DFT results

Compound, Symmetry, Case, experiment, Functional, Remark, Result
cubic Tb4CoCd intermetallic, "F-43m, cubic", -, -, r2SCAN meta-GGA, -, stiffness matrix element C11 92.2 GPa; stiffness matrix element C12 43.9 GPa; stiffness matrix element C44 28.7 GPa
tetragonal BaGaAsF, "P4/nmm, tetragonal", -, -, r2SCAN meta-GGA, -, barium electric field gradient (Vzz) 5.84 ×10²¹ V/m²; ηQ(Ba) 0.00; abs(CQ) for Ba 33.4 MHz; highest zero-field quadrupole resonance frequency of the Ba nuclei 16.7 MHz; gallium electric field gradient (Vzz) -1.56 ×10²¹ V/m²; ηQ(Ga) 0.00
monoclinic InMoO4F, "C2/m, monoclinic", at 6 GPa, -, r2SCAN+D3(BJ), -, ε∞ (isotropic average) 3.370; zero-frequency electronic refractive index (directional average) 1.836
crystalline Zr3NbC4 on an a-Al2O3 substrate, -, -, -, r2SCAN meta-GGA, a learned potential made the glass; this method failed its lab check, "effective gate work function φm,eff 3.949 eV"
orthorhombic Sc2Pt4GeSi, "Amm2, orthorhombic", -, -, r2SCAN meta-GGA, -, DOS at the Fermi level 0.27 per eV per atom
K2MnU2Te6, C2/m, -, -, r2SCAN+rVV10, -, formation energy per atom -1.01 eV per atom
orthorhombic TiS3 (titanium trisulphide), "Cmcm, orthorhombic", -, -, HSE06+SOC, -, "intrinsic a-axis thermopower at 600 K 614 uV/K; intrinsic a-axis thermopower at 900 K 429 uV/K; Sb (undoped, 900 K) -29 uV/K; undoped thermopower at 600 K with ∇T along c -298 uV/K; undoped thermopower at 900 K with ∇T along c -181 uV/K"
monoclinic lithium chromium chloride Li2CrCl4, "C2/c, monoclinic", -, -, r2SCAN+U, -, B0 29 GPa
CuAu-ordered GaAs0.5P0.5, -, -, -, r2SCAN meta-GGA, -, mean onsite force constant of the gallium atoms 162 N/m; mean onsite force constant of the arsenic atoms 194 N/m; mean onsite force constant of the phosphorus atoms 191 N/m
CsGaUS4, P21/m, -, -, r2SCAN+rVV10, -, energy offset ΔE to the next same-spin valence band 0.00 eV
tetragonal TiPtAuCu intermetallic, "I-4m2, tetragonal", -, -, DFT (PBEsol), -, frequency of the lowest Γ-point optical mode (negative values denote imaginary frequencies) 92.56 cm^-1
orthorhombic lead strontium oxide Pb3SrO4, "Cmmm, orthorhombic", -, -, r2SCAN meta-GGA, -, formation energy per atom -1.52 eV per atom
orthorhombic NaFe(TeO3)2, "Pbca, orthorhombic", -, -, r2SCAN+U, -, formation energy per atom -1.48 eV per atom
orthorhombic Cu2CdSiTe2Se2, "Fmm2, orthorhombic", -, -, r2SCAN+SOC, "The undoped crystal's own electrons and holes change the coefficient by 10 μV/K or more up to 10¹⁸ per cm³ at 600 K and up to 10¹⁹ at 900 K, and the second set's often at heavier doping and lower temperature too. Those values, of which some even have their sign reversed, hang on the gap, and on giving electrons and holes the same relaxation time. r2SCAN usually makes a gap too narrow. HSE06 gives these bands a gap of 1.08 eV", undoped Seebeck coefficient at 300 K -501 uV/K; undoped Seebeck coefficient at 600 K -280 uV/K; undoped Seebeck coefficient at 900 K -199 uV/K
orthorhombic Mg6Sn5Bi intermetallic, "Immm, orthorhombic", -, -, r2SCAN meta-GGA, -, free-carrier plasma frequency 8.42 eV; √⟨v_F²⟩ 13.0 ×10⁵ m/s; λ × ρ0 9.33 ×10⁻¹⁶ Ω m²; smallest principal plasma frequency 6.72 eV; max. plasma freq. 9.41 eV; ρ0λ along the best axis 7.82 ×10⁻¹⁶ Ω m²
cubic sodium palladium hydride Na2PdH6, "Fm-3m, cubic", +1% uniaxial strain along [001], -, MS0, -, V/N 10.5 Å³/atom
monoclinic AlGeO3, "C2/m, monoclinic", -, -, G₀W₀@r2SCAN (with r2SCAN's spin-orbit coupling added), -, computed minimum direct band gap (G0W0+SOC) 7.35 eV; lowest direct bandgap relative to the fundamental bandgap (one-shot GW with spin-orbit interaction) 0.30 eV
monoclinic ScSbS3, "P2_1/m, monoclinic", -, -, r2SCAN+rVV10, -, formation energy per atom -1.22 eV per atom
trigonal Ba2TeI2, "P-3m1, trigonal", -, -, r2SCAN+rVV10, -, energy cost of exfoliation per unit area (ΔE_exf) 9.9 meV Å⁻²; energy per atom required to isolate a layer from the bulk 44 meV per atom; IE (monolayer) 6.56 eV
LiRuO4, Cmcm, -, -, r2SCAN meta-GGA, -, real part of the dielectric function at 633 nm 6.4; absorptive part ε2 of the complex permittivity for 633 nm light 0.14
SrHfO3, Pnma, no spin, "SrHfO3 (Pnma): formation enthalpy -1784 kJ/mol, or -3.697 eV/atom (298 K, Kubaschewski's thermochemical tables)", r2SCAN meta-GGA, -, formation energy per atom -3.65 eV per atom
B6As, R-3m, "(0001) surface, ending in 3 B over As", -, r2SCAN meta-GGA, -, vertical relaxation of surface boron (negative towards the centre of the slab) -0.19 Å
hexagonal Sc2Al intermetallic, "P6_3/mmc, hexagonal", -, -, r2SCAN meta-GGA, -, Sc 3d PDOS at EF (states/eV/Sc atom) 1.16; Al 3p PDOS at EF (states/eV/Al atom) 0.19
orthorhombic Sb3Te, "Pmm2, orthorhombic", -, -, r2SCAN+rVV10, -, first-neighbor distance r(Sb–Sb) 2.92 Å; nearest-neighbour bond length d(Sb–Te) 3.12 Å